Task: estimate the r2SCAN meta-GGA result for gadolinium aluminium borate (GdAl3(BO3)4) [R32].
Answer: vibrational free energy (50 K) 108 meV/atom, vibrational free energy (100 K) 108 meV/atom, vibrational free energy (200 K) 103 meV/atom, vibrational free energy (298 K) 93 meV/atom, vibrational free energy (600 K) 36 meV/atom and vibrational free energy (1000 K) -90 meV/atom

Q: What does r2SCAN meta-GGA give for Br1 In5 Se5 [Pmn21]?
A: The calculated least direct gap is 1.08 eV.

Task: estimate the r2SCAN+rVV10 result for C5H12MgN2O9 [P-1].
Answer: nearest neighbours (H–O) 0.97 Å, nearest neighbours (N–H) 1.03 Å, nearest neighbours (H–C) 1.08 Å, nearest neighbours (C–O) 1.25 Å, nearest neighbours (N–C) 1.35 Å and nearest neighbours (Mg–O) 2.01 Å

Task: estimate the r2SCAN meta-GGA result for O5 Te1 Zr1 [C2/c] (at a temperature of 300 K).
Answer: median speed (heat carriers along the worst direction) 2.8 km/s and median lifetime (heat carriers along the worst direction) 7.9 ps

Task: estimate the r2SCAN+rVV10 result for C10H12Cl2CuN4O2 [P-1].
Answer: elastic constant (C44) 15.6 GPa, elastic constant (C55) 5.6 GPa, elastic constant (C66) 6.9 GPa, elastic constant (C14) 3.1 GPa, elastic constant (C15) 0.0 GPa and elastic constant (C16) 0.2 GPa

Q: What does r2SCAN+rVV10 give for C10H8MnN6O4S2 [P-1]?
A: The mean on site force constant (Mn) is 158 N/m, the mean on site force constant (C) is 810 N/m, the mean on site force constant (O) is 309 N/m, the mean on site force constant (N) is 732 N/m, the mean on site force constant (H) is 231 N/m and the mean on site force constant (S) is 231 N/m.

Task: estimate the r2SCAN meta-GGA result for B36 C1 Ca2 Si9 [Cm].
Answer: mean phonon frequency (Ca) 200 cm-1, mean phonon frequency (Si) 358 cm-1, mean phonon frequency (B) 679 cm-1 and mean phonon frequency (C) 711 cm-1

Task: estimate the DFT (PBEsol) result for ordered Sc0.25Ga0.5Al0.25N [P-42m] (biaxially strained by -0.8% in the (100) plane).
Answer: energy relative to the unstrained cell 1.077 meV/atom and mean in-plane stress, positive in tension -1.625 GPa

Q: What does HSE06 hybrid DFT give for a statistically disordered mixed crystal of (Gd0.25La0.75)2Sn2O7 [Fd-3m]?
A: The calculated band gap is 4.4 eV.

Task: estimate the r2SCAN meta-GGA result for Ba2ZnCuP2 [P-6m2].
Answer: density 5.370 g/cm³, mean distance to the nearest neighbour 2.696 Å, lattice constant a 4.146 Å, lattice constant c 9.669 Å and mean distance from the Zn site to its 3 nearest neighbours 2.394 Å

Q: What does r2SCAN meta-GGA give for In3 Pd2 Y3 [P-62m]?
A: The density of states within about 0.2 eV of the Fermi level is 0.540 states/eV per atom.

Task: estimate the r2SCAN meta-GGA result for P1 Pt1 Sb1 [P213].
Answer: energy above hull 83 meV/atom, cohesive energy 4.45 eV/atom, density 10.08 g/cm³ and formation energy with spin-orbit coupling -0.572 eV/atom

Task: estimate the r2SCAN meta-GGA result for B2 Ba1 Rh2 [Fddd].
Answer: interband ε2 (0.5 eV) 29, interband ε2 (0.75 eV) 31, interband ε2 (1 eV) 22, interband ε2 (1.25 eV) 14, interband ε2 (1.5 eV) 12 and interband ε2 (2 eV) 18

Task: estimate the r2SCAN meta-GGA result for Co1 Ga1 Pt2 [P4/mmm].
Answer: net magnetic moment 0.0 μB per atom

Q: What does r2SCAN meta-GGA give for Cu9 Mg2 Y1 [P63/mmc] (remark: metallic, and in good metals electrons carry most of the heat)?
A: The bulk over shear modulus is 2.43, the longitudinal sound speed is 5.03 km/s, the transverse sound speed is 2.60 km/s, the mean sound speed is 2.91 km/s, the Debye temperature is 357 K and the minimum lattice thermal conductivity is 0.97 W/(m K).
In the lab, Cu9 Mg2 Y1 (P63/mmc) shows a Debye temperature of 320 K (calorimetric, linear fit of C/T against T^2 below 9 K).

Task: estimate the PET-OMAD-S (machine-learned potential) result for ordered In0.2Al0.8N [Imm2].
Answer: shear modulus (Hill average) 95.14 GPa, Young's modulus (Hill average) 242.7 GPa, Poisson's ratio (Hill average) 0.275, Vickers hardness (empirical estimate) 14.37 GPa, longitudinal speed of sound in a polycrystal 8.465 km/s and transverse speed of sound in a polycrystal 4.714 km/s

Q: What does r2SCAN with HSE06 band edges give for Sn on Bi's site in Bi2Te2O5(TeO3)2 [P21/c] (site 4e at 0.14 0.12 0.08, in the growth that favours it most)?
A: The formation energy with Fermi level at valence band top (charge 0) is 2.00 eV and the formation energy with Fermi level at valence band top (charge -1) is 3.89 eV.

Q: What does DFT (PBEsol) give for a 2D form of Cl4 K1 O1 Os1?
A: The density of states within about 0.4 eV of the Fermi level is 0.603 states/eV per atom, the spin polarisation near the Fermi level is -19.24 % and the largest spin moment on one atom is 0.278 μB.

Q: What does r2SCAN meta-GGA give for Al38 N39 V1 [P31m]?
A: The Young's modulus is 321 GPa.

Task: estimate the r2SCAN meta-GGA result for Y2Ni3GaSn4 [P-4m2].
Answer: electrons per atom (filled shells, Y 4d) 2.1, band centre from the Fermi level (filled shells, Y 4d) -2.48 eV, electrons per atom (filled shells, Ni 3d) 9.0, band centre from the Fermi level (filled shells, Ni 3d) -1.86 eV, electrons per atom (filled shells, Ga 4s) 1.0 and band centre from the Fermi level (filled shells, Ga 4s) -7.56 eV

Q: What does CAM-B3LYP give for ordered PbSnSe0.5Te1.5 [Cmmm]?
A: The volume is 33 Å³ per atom.

Task: estimate the HSE06+D3(BJ) result for Bi3AsS3Te3 [Pm].
Answer: calculated band gap 0.5 eV

Task: estimate the r2SCAN meta-GGA result for La2Pt6Sb [C2/m].
Answer: mean Bader basin volume (La) 19.8 Å³, mean Bader basin volume (Pt) 20.6 Å³ and mean Bader basin volume (Sb) 17.9 Å³

Task: estimate the r2SCAN meta-GGA result for CaLa3H8 [Pm-3m].
Answer: density 4.38 g/cm³, energy above competing phases 18 meV/atom, cohesive energy 3.42 eV/atom and states at Fermi level 0.29 per eV per atom